Q: What does DFT (r2SCAN) give for CuAu5Ga4 (space group C2/m)?
A: The number of electrons in occupied 3d states per Cu atom is 9.7, the EF-referenced center of mass of the occupied Cu 3d partial DOS is -3.68 eV, the number of electrons in occupied 5d states per Au atom is 9.6, the EF-referenced center of mass of the occupied Au 5d partial DOS is -4.83 eV, the number of electrons in occupied 4s states per Ga atom is 1.4 and the EF-referenced center of mass of the occupied Ga 4s partial DOS is -6.34 eV.

Task: estimate the HSE06 with spin–orbit coupling result for AgIn2SbTe2 (space group I-4m2).
Answer: ratio of a-axis electrical conductivity to relaxation time at 300 K without doping 0.0032 ×10¹⁸ per Ω m s, ratio of a-axis electrical conductivity to relaxation time at 600 K without doping 0.14 ×10¹⁸ per Ω m s, ratio of a-axis electrical conductivity to relaxation time at 900 K without doping 0.57 ×10¹⁸ per Ω m s, c-axis electrical conductivity per relaxation time σ/τ of the undoped material at 600 K 0.13 ×10¹⁸ per Ω m s and c-axis electrical conductivity per relaxation time σ/τ of the undoped material at 900 K 0.54 ×10¹⁸ per Ω m s

Task: estimate the r2SCAN with HSE06 band edges result for the point defect V_O in NASICON-type O12P3RbSn2 (Wyckoff position 18f (0.03, 0.83, 0.1)).
Answer: E_ZPL (hole capture, initial charge -1) 5.12 eV, Franck–Condon shift for hole capture at charge -1 1.31 eV, avg. phonon energy (h⁺ capture at q = -1) 72 meV, classical barrier ΔEb for non-radiative hole capture in the -1 charge state 2.78 eV, photoluminescence peak energy for radiative recombination of a valence-band hole with the defect in charge state -1 3.81 eV and free-to-bound emission linewidth at 300 K (hole capture in charge state -1) 0.77 eV

Task: estimate the DFT (PBEsol) result for RhCu2Mg3 (space group P4/mmm).
Answer: lowest q = 0 optical phonon frequency ν_opt (minus sign if imaginary) 105.1 1/cm

Q: What does DFT (r2SCAN) give for B7FeTb3 (space group Cmcm)?
A: The formation energy per atom is -0.59 eV per atom.

Task: estimate the DFT (r2SCAN) result for Cd2Na3O6Sb (space group C2/m).
Answer: elastic stiffness constant C46 -6.8 GPa

Q: What does DFT (r2SCAN) give for Ba2PdPt3 (space group R-3m)?
A: The intraband plasma frequency is 2.47 eV, the RMS Fermi velocity is 4.23 ×10⁵ m/s, the ρλ is 37.2 ×10⁻¹⁶ Ω m², the plasma frequency along the direction where it is lowest is 1.81 eV, the ωp,max is 2.74 eV and the resistivity scaling figure of merit ρλ for the best axis is 31.4 ×10⁻¹⁶ Ω m².

Q: What does r2SCAN with spin–orbit coupling give for electrons in AgMg2InSe4 (space group Cm) (remark: The undoped crystal's own electrons and holes change the coefficient by 10 μV/K or more up to 10¹⁸ per cm³ at 900 K, and the second set's often at heavier doping and lower temperature too. Those values hang on the gap, and on giving electrons and holes the same relaxation time. r2SCAN usually makes a gap too narrow. HSE06 gives these bands a gap of 1.15 eV)?
A: The Seebeck coefficient at 900 K and a carrier concentration of 1e+18 cm⁻³ is -280 uV/K, the Seebeck coefficient at 900 K and a carrier concentration of 1e+19 cm⁻³ is -220 uV/K and the Seebeck coefficient at 900 K and a carrier concentration of 1e+20 cm⁻³ is -87 uV/K.

Task: estimate the r2SCAN+U result for Mg14MnFeO16 (space group Pmmm).
Answer: mean atoms-in-molecules (AIM) charge on Mg 1.74 e, mean atoms-in-molecules (AIM) charge on Mn 1.47 e, mean atoms-in-molecules (AIM) charge on Fe 1.39 e and mean atoms-in-molecules (AIM) charge on O -1.70 e

Task: estimate the r2SCAN and PBEsol+U result for Cu2FeS4Sn (space group I-42m).
Answer: longitudinal piezoelectric e constant maximised over direction 0.09 C m⁻², highest longitudinal piezoelectric charge constant d 1.0 pC/N, maximum shear piezoelectric charge constant 2.1 pC/N, abs(dh) 0.0 pC/N, maximum longitudinal piezoelectric voltage coefficient 8.6 mV m/N and largest electromechanical coupling k_t² 0.0 %

Task: estimate the DFT (r2SCAN) result for LaMgTl (space group P-62m).
Answer: D(EF) 0.081 per eV per atom

Task: estimate the hybrid DFT (HSE06) result for CrLa8O32V7 (space group P1) (remark: the magnetic order is undecided).
Answer: magnetic moment 0.02 μB per atom

Task: estimate the r2SCAN+rVV10 result for At2Gd2Ge (space group P-3m1).
Answer: highest spin moment in any atom-centred sphere 7.06 μ_B

Q: What does hybrid DFT (HSE06) give for Al3As7Ga4 (space group R3)?
A: The formation energy per atom is -0.54 eV per atom.

Q: What does LAK give for O6ScY3 (space group R-3)?
A: The electron effective mass m* is 0.57 m_e.

Q: What does r2SCAN+rVV10 give for a substitutionally disordered alloy of Cr0.048Sn0.952Se2 (space group P-3m1)?
A: The average volume per atom is 25.9 Å³ per atom.

Q: What does r2SCAN with HSE06 band edges give for the interface between tungsten diboride and H-terminated diamond(100) (remark: this method failed its lab check)?
A: The n-type barrier height is 4.91 eV and the p-type barrier height is 0.39 eV.

Task: estimate the DFT (r2SCAN) result for CuK2O10Si4 (space group P2_1/m).
Answer: NN Si–O separation 1.58 Å, NN Cu–O separation 1.92 Å and NN K–O separation 2.69 Å

Task: estimate the DFT (r2SCAN) result for KAuS (space group Pnma).
Answer: average electronic part of the relative permittivity 3.962 and static refractive index n(0) averaged over directions 1.991

Q: What does PBE+D3 give for cubic Cl6Cs2FeNa?
A: The local spin moment on Fe is 3.85 μ_B.
In experiments on it, the ordered moment is 3.4 μB (for Fe, 1.5 K, neutron powder diffraction).

Task: estimate the DFT (r2SCAN) result for Au3PtSc4 (space group Pmmm).
Answer: optical dielectric constant (real part, 633 nm) -4.1 and imaginary part of the dielectric constant at a wavelength of 633 nm 5.4

Q: What does r2SCAN with spin–orbit coupling give for holes in AlNaP2S6 (space group Fdd2)?
A: The Seebeck coefficient at 300 K and a carrier concentration of 1e+18 cm⁻³ is 736 uV/K, the Seebeck coefficient at 300 K and a carrier concentration of 1e+19 cm⁻³ is 538 uV/K, the Seebeck coefficient at 300 K and a carrier concentration of 1e+20 cm⁻³ is 340 uV/K and the Seebeck coefficient at 300 K and a carrier concentration of 1e+21 cm⁻³ is 145 uV/K.

Task: estimate the DFT (r2SCAN) result for Ag2GaGeO6Y (space group C2).
Answer: strong-absorption edge at α = 10 × 10⁴ cm⁻¹ 4.059 eV, optical reflectance for 589 nm light 12.77 %, optical constant n at 589 nm 2.112, extinction coefficient k at 589 nm 0.004, optical constant n at 193 nm 1.858 and extinction coefficient k at 193 nm 0.929

Task: estimate the PBEsol+DMFT at 600 K with a fixed double counting result for Fe4Ge3Nb4Si4 (space group I4/mmm) (double counting: fixed, kelvin: 600).
Answer: spectral weight on magnetic ions normalised to the total at the poorer edge of the DMFT energy gap, assigned 0 if there is no gap or a broad band sets it 0.00 %